Simulation summary

Q: What does r2SCAN meta-GGA give for the (110) Mg₂Au₃Al surface in Cmmm, no. 65 (terminated by Mg over Au and Al)?
A: The WF is 3.6 eV.

Task: estimate the r2SCAN meta-GGA result for the (11-28) surface of CrTe in P63/mmc.
Answer: WF 4.3 eV

Task: estimate the revTPSS result for a nanosheet of InSbSSe₂ in P3m1, no. 156 (3 layers thick) (remark: doubtful).
Answer: WF 4.4 eV

Task: estimate the r2SCAN meta-GGA result for the (110) Zr₃Ta₃N surface in Fd3̄m, no. 227 (terminated by a half-occupied layer of Ta over 2 Zr).
Answer: WF 3.5 eV

Task: estimate the HSE06 hybrid DFT result for a (0001) surface slab of Pd₃Cu (thickness of about 9 Å, with substitution of the outermost Cu by Au).
Answer: WF 5.3 eV

Task: estimate the r2SCAN meta-GGA result for the (010) Ca₄Ti₄O₁₁ surface in P1, no. 1 (terminated by 2 O over CaO).
Answer: WF 3.4 eV

Q: What does r2SCAN meta-GGA give for the (104) Mn₃FeCo₄ surface in P4/mmm, no. 123?
A: The WF is 4.4 eV.

Q: What does HSE06 hybrid DFT give for the (100) Ti₂Ru surface in I4/mmm, no. 139 (4.6 Å thick film)?
A: The WF is 3.4 eV.

Task: estimate the r2SCAN meta-GGA result for the (103) surface of Ru2Al3 in I4/mmm (ending in Al over Ru).
Answer: WF 4.6 eV

Q: What does r2SCAN meta-GGA give for the (100) ordered Mg₀.₅Zn₁.₅Ga surface in Immm, no. 71 (terminated by MgZn₃Ga₂ over MgZn₃Ga₂)?
A: The WF is 4.4 eV.

Q: What does r2SCAN meta-GGA give for the (111) Heusler Ru₂CrSn surface (terminated by a half-occupied layer of Ru over Cr)?
A: The WF is 4.2 eV.

Task: estimate the DFT (PBEsol) result for a (110) surface slab of YAuAgIn (thickness of about 10 Å, with substitution of the outermost Ag by Cd).
Answer: WF 4.0 eV

Q: What does DFT-LDA give for the (100) surface of PtPd6Au2 in C2/m (8.3 Å film)?
A: The WF is 5.2 eV.

Q: What does r2SCAN meta-GGA give for the (112̄1) Sc₂WB₆ surface in P6/mmm, no. 191?
A: The WF is 4.2 eV.

Task: estimate the r2SCAN meta-GGA result for the (001) Nd₂SbO surface in P4/nmm, no. 129.
Answer: WF 2.2 eV

Q: What does PBEsol+SOC give for a (0001) surface slab of CoPd (~8 Å slab cut parallel to {111} of the cubic parent structure, with Pt occupying the outermost Pd sites)?
A: The WF is 5.4 eV.

Task: estimate the r2SCAN meta-GGA result for the (201̄) Yb₂Cr₂C₃ surface in C2/m, no. 12 (terminated by Yb over C).
Answer: WF 2.9 eV

Task: estimate the r2SCAN meta-GGA result for the (0001) TiCrAs₂ surface in P3̄m1, no. 164 (terminated by As over As and 2 Ti).
Answer: WF 5.5 eV

Task: estimate the r2SCAN+rVV10 result for the (010) CuTiSn₂S₅ surface in Cmc2₁, no. 36 (terminated by S over S and Cu).
Answer: WF 4.5 eV

Q: What does DFT (PBEsol) give for the (100) Ag₂CuSnTe₄ surface in I4̄2m, no. 121 (12.2 Å thick film)?
A: The WF is 4.7 eV.

Task: estimate the r2SCAN meta-GGA result for the (110) SrPtGe surface in P2₁3, no. 198 (terminated by Sr over SrPtGe).
Answer: WF 2.6 eV

Q: What does DFT (PBEsol) give for the (111) NiPd₂CuAu₄ surface in P4/mmm, no. 123?
A: The WF is 5.1 eV.

Task: estimate the r2SCAN meta-GGA result for the (001) CaFe₂As₂ surface in I4/mmm, no. 139 (terminated by Ca over As).
Answer: WF 2.9 eV
In the lab, it shows a work function of 2.7 eV (122-type iron arsenide, (001) face, photoemission spectroscopy).

Q: What does r2SCAN meta-GGA give for the (100) Ca₅Ag₄Zn surface in P4/mmm, no. 123 (terminated by AgZn (out of Ag₄Zn) over 5 Ca)?
A: The WF is 3.5 eV.